{"formula": "MnAu3", "case": "(0001)-cut slab, ≈9 Å thick, Au → Cu substitution at the outermost Au sites", "xc": "DFT-r2SCAN", "largest single-site spin moment (m_max) [μB]": 4.498}
{"formula": "ScRh6Ga5 (010) surface", "sg": "Cmmm", "case": "12.8 Å thick film", "xc": "MS0", "electron work function [eV]": 4.93}
{"formula": "NiCuTe", "sg": "F-43m", "xc": "HISS+SOC", "density of states N(E) averaged over approximately E_F ± 0.2 eV [states/eV per atom]": 0.364, "average electron speed at the Fermi level [10⁵ m/s]": 8.236}
{"formula": "KCuThS3", "sg": "Cmcm", "xc": "DFT-r2SCAN", "splitting of the top two valence bands [eV]": 0.00}
{"formula": "Li2MnGeO4", "sg": "Pmn21", "xc": "DFT-HSE06", "theoretical lowest direct bandgap [eV]": 4.00}
{"formula": "Rb2MgZnF6", "sg": "Fm-3m", "xc": "DFT-r2SCAN", "Mg–F nearest-neighbor distance [Å]": 2.02, "Zn–F nearest-neighbor distance [Å]": 2.06, "Rb–F nearest-neighbor distance [Å]": 2.89}
{"formula": "W2Ru2Cu3Ni", "sg": "Fmmm", "xc": "RPA@r2SCAN", "enthalpy of formation [eV/atom]": 0.23}
{"formula": "ScOsGe", "sg": "P-62m", "xc": "DFT-r2SCAN", "zz component of the Sc electric-field-gradient tensor in its principal axis system [×10²¹ V/m²]": -1.71, "EFG asymmetry (Sc)": 0.74, "modulus of the scandium nuclear quadrupole coupling e²Qq/h [MHz]": 9.09, "frequency of the uppermost Sc NQR line [MHz]": 1.84}
{"formula": "FeNi6Pt", "sg": "P4/mmm", "xc": "DFT-r2SCAN", "J_s [T]": 1.00, "spin polarization at the Fermi level [%]": -70}
{"formula": "CaSc2O4", "sg": "Fd-3m", "case": "calcium-site vacancy", "xc": "r2SCAN with HSE06 band edges", "photoluminescence linewidth at room temperature for recombination of a conduction-band electron with the defect in charge state -1 [eV]": 0.70}
{"formula": "CdO(100)/MoSe2(0001) heterojunction", "xc": "r2SCAN+rVV10 with HSE06 band edges", "valence band offset of CdO with respect to MoSe2 [eV]": -0.265, "conduction band offset of CdO with respect to MoSe2 [eV]": -0.788}
{"formula": "Tl3Tm3NpS8", "sg": "R-3m", "xc": "r2SCAN+rVV10", "effective hole mass parallel to the ab plane [m_e]": 0.75, "c-axis hole effective mass [m_e]": 0.22}
{"formula": "tetragonal tungsten bronze K2CeNb5O15", "xc": "r2SCAN+U", "E_above_hull [meV per atom]": 0.0, "mass density [g/cc]": 4.92}
{"formula": "amorphous Hf53La19Y19Si9 oxide", "xc": "r2SCAN+rVV10", "remark": "a learned potential made the glass; this method failed its lab check; its conductivities tend to be low", "k_AF (T = 300 K) [W/(m K)]": 0.786, "α(300 K) [mm²/s]": 0.333}
{"formula": "CsNaSnF6", "sg": "P312", "xc": "DFT-r2SCAN", "F 2p PDOS per atom integrated over occupied states": 5.7, "mean energy of the filled fluorine 2p states measured from the valence band edge [eV]": -0.89}
{"formula": "Sr3WO6", "sg": "R-3", "case": "vanadium substituting for tungsten, Wyck. 3a, frac. coords. 0 0 0", "xc": "r2SCAN with HSE06 band edges", "remark": "further charges may be stable", "ZPL energy for electron capture by the 0 charge state [eV]": 3.33, "Franck-Condon shift d_FC for capture of an electron by a center of charge 0 [eV]": 1.32, "mean phonon energy ħω for electron capture at q = 0 [meV]": 53, "lower bound on the HR factor for electron capture at charge 0": 24.7, "classical barrier for electron capture by multiphonon emission at a center of charge 0 [eV]": 0.77, "luminescence band maximum for radiative capture of an electron by the defect with charge 0 [eV]": 2.02}
{"formula": "K2AgSnF8", "sg": "P-1", "xc": "r2SCAN shifted to the HSE06 gap", "589 nm refractive index along an indicatrix axis inclined at 45° to a": 1.40, "n at 589 nm along the indicatrix axis 22° from the crystallographic c axis": 1.47, "real part of the refractive index at 589 nm with the electric field 44° off the b axis": 1.55}
{"formula": "MoCrNiIr", "sg": "Pmmm", "xc": "DFT-r2SCAN", "J_s [T]": 0.21, "spin polarization at the Fermi level [%]": -12}
{"formula": "wurtzite BeTe", "xc": "DFT-r2SCAN", "G [GPa]": 42.4, "E-modulus [GPa]": 103, "Poisson coefficient": 0.21, "mass density [g/cc]": 5.01, "B [GPa]": 58.9, "universal anisotropy factor A_U": 0.18, "measured": "BeTe (F-43m): density = 5.09 g/cm³; BeTe (zinc blende (B3), F-43m): bulk modulus = 66.8 GPa (powder, 300 K)"}
{"formula": "Na2ThAs2 (10-11) surface", "sg": "P-3m1", "case": "13.7 Å thick film", "xc": "HISS", "surface ionization energy [eV]": 4.86}
{"formula": "AlAsO4", "sg": "P2/c", "xc": "TASK", "theoretical bandgap energy [eV]": 4.23}
{"formula": "Al3InP2As2", "sg": "Pmm2", "xc": "DFT-r2SCAN", "enthalpy of formation [eV/atom]": -0.59}
{"formula": "KGeVTe3", "sg": "P21/m", "xc": "r2SCAN+rVV10 shifted to the HSE06 gap", "theoretical offset of the absorption onset above the band gap [eV]": 0.27, "optical absorption coefficient for vertical transitions at a wavelength of 589 nm [per μm]": 22, "photovoltaic efficiency limit of a 0.5 μm film from direct optical transitions [%]": 7.4}
{"formula": "GdAg2In", "sg": "Fm-3m", "xc": "DFT-r2SCAN", "Im ε_inter at ħω = 3 eV": 13, "Im ε_inter at ħω = 5 eV": 7.3}